DFT results

- SrZnOS in #29: r²SCAN energy above hull 35 meV/atom, cohesive energy 4.28 eV/atom, density 4.27 g/cm³
- ordered Ba₀.₇₅Sr₀.₂₅C₂O₄ in #1: r²SCAN energy above hull 85 meV/atom, cohesive energy 6.04 eV/atom, density 3.44 g/cm³
- La6Mg2CoN in I4/m: r²SCAN mean Bader basin volume (La) 30.4 Å³, mean Bader basin volume (Mg) 39.2 Å³, mean Bader basin volume (Co) 25.0 Å³, mean Bader basin volume (N) 15.3 Å³
- SrPd₂GeSi in #107: r²SCAN shear modulus 41.4 GPa, Young's modulus 108 GPa, Poisson ratio 0.30, density 6.95 g/cm³, hydrostatic bulk modulus 91.5 GPa, universal anisotropy index 0.36
- B1 MgO (100)/orthorhombic BaZnOS (010) interface: r2SCAN+rVV10 with HSE06 band edges valence offset (film less substrate) -0.29 eV, conduction offset (film less substrate) 3.02 eV
- Pmn21 Ag3AsS4(010) on P63/mmc SrAgP(0001): r2SCAN+rVV10 with HSE06 band edges valence offset (film less substrate) -1.59 eV, conduction offset (film less substrate) -0.95 eV
- Sr₂Ir₅Ga₄ in #69: r²SCAN colour CIELAB (L*) 77, colour CIELAB (a*) 3, colour CIELAB (b*) 5, colour CIELAB (C*) 6
- monoclinic Nb₂Se₃ (101̄)/orthorhombic RuP₂ (010) stack: r2SCAN+rVV10 with HSE06 band edges (remark: this method failed a lab check: a barrier's change between two metals on one substrate) electron barrier -0.04 eV, hole barrier 1.08 eV
- K₃ZnNi₂F₉ in #123: HSE06 computed least direct gap 6.30 eV
- CsNaNbCl₆ in #163: HSE06 computed least direct gap 1.61 eV
- SrPtZn in #62: r²SCAN permittivity at 633 nm (ε1) 2.2, permittivity at 633 nm (ε2) 19
- GdMg3 in Fm-3m: r²SCAN formation energy -0.10 eV per atom
- LaCuAgSi₂ in #119: r²SCAN resistivity times mean free path along worst axis 18.7 ×10⁻¹⁶ Ω m²
- BeMnS2 in I-42d, at 3 GPa: GGA-PBEsol volume 16.0 Å³ per atom
- NaSbSe₂ in #166: r²SCAN computed least direct gap 1.17 eV [measured: NaSbSe2 (Fm-3m): band gap 1.3 eV (298 K, approximate)]
- B-Ta₂O₅, under biaxial strain of -1% in the (001) plane: r²SCAN lattice constant a 12.69 Å, lattice constant b 4.818 Å, lattice constant c 5.577 Å, density 8.861 g/cm³, mean distance to the nearest neighbour 1.885 Å, shortest distance from O to its first shell of neighbours 1.834 Å [measured: Ta2O5 (C2/c): a = 12.785, b = 4.854, c = 5.528 Å (X-ray powder diffraction, on the paper's own axes); unstrained Ta2O5 (phase not stated): density 8.2 g/cm³ (given as specific gravity)]
- spinel Mg₂SiO₄, under biaxial strain of -3.6% in the (001) plane: GGA-PBEsol lowest optical phonon at the zone centre (negative if imaginary) 190.0 cm⁻¹, mean electronic relative permittivity 3.089, long-wavelength refractive index (mean over directions) 1.758, birefringence (extraordinary less ordinary index) 0.027 [measured: unstrained Mg2SiO4 (forsterite, Pnma): size of the birefringence 0.035 (at 589 nm, gamma minus alpha); unstrained Mg2SiO4 (olivine): refractive index 1.651 (at 589 nm, mean index)]
- NbO(AsO₄) in #85, substitutional molybdenum impurity at the arsenic site (MoAs): r2SCAN with HSE06 band edges (remark: further charges may be stable) transition level above valence band (+1/0) 3.94 eV, transition level below conduction band (+1/0) 0.90 eV
- chalcopyrite MgSiAs₂: DD-RSH-CAM computed band gap 1.84 eV [measured: band gap 1.83 eV]
- Ni₂Cu₃ in #166: r²SCAN resistivity times mean free path along worst axis 9.88 ×10⁻¹⁶ Ω m², spin polarisation of current 25 %
- PrZn₂Al₂ in #139: r²SCAN permittivity at 633 nm (ε1) 0.46, permittivity at 633 nm (ε2) 24
- C₂H₆Hg in #14: MS0 (remark: doubtful) mean electron effective mass 1.31 electron masses
- TiNbAl in #194, [112̄0]–[11̄00] shear strain: +2.4%: r²SCAN (remark: without LO-TO splitting) highest zone-center phonon frequency 363 cm⁻¹
- cubic TiS₂ in #227: r²SCAN density 3.153 g/cm³, mean distance to the nearest neighbour 2.427 Å, lattice constant a 9.809 Å, mean distance from Ti to its 6 nearest neighbours 2.427 Å [measured: TiS2 (P-3m1): density 3.22 g/cm³ (approximate)]
- K₅PS in #123: DD-RSH-CAM computed smallest direct gap 1.575 eV
- NiSnF6 in R-3: r2SCAN+U mean Bader charge (Ni) 1.55 e, mean Bader charge (Sn) 2.87 e, mean Bader charge (F) -0.74 e
- β-CdC₂O₄: r2SCAN shifted to the HSE06 gap refractive index at long wavelengths 1.72, electronic permittivity 2.95, refractive index at 589 nm 1.74, birefringence at long wavelengths 0.296, birefringence at 589 nm 0.311, Abbe number 46
- Ti₅MoAl₂ in #139: r²SCAN electrons per atom (filled shells, Ti 3d) 2.9, band centre from the Fermi level (filled shells, Ti 3d) -1.35 eV, electrons per atom (filled shells, Mo 4d) 5.5, band centre from the Fermi level (filled shells, Mo 4d) -1.67 eV, electrons per atom (filled shells, Al 3p) 2.5, band centre from the Fermi level (filled shells, Al 3p) -2.50 eV
- Pa2N3F in C2/m: r²SCAN computed least direct gap with spin-orbit coupling 2.01 eV
- Er₂Fe₁₂P₇ in #6: r²SCAN elastic constant (C44) 94.7 GPa, elastic constant (C55) 83.4 GPa, elastic constant (C66) 89.3 GPa, elastic constant (C15) 4.8 GPa, elastic constant (C25) -17.4 GPa, elastic constant (C35) 2.7 GPa
- Gd₃Sc₅O₁₂ in #230: r2SCAN shifted to the HSE06 gap refractive index at long wavelengths 1.97, electronic permittivity 3.89, refractive index at 589 nm 2.01, Abbe number 42, onset of direct absorption at 1 per μm 5.98 eV, computed onset above band gap 0.44 eV
- ZnHfN₂ in #33: r²SCAN bulk modulus 152 GPa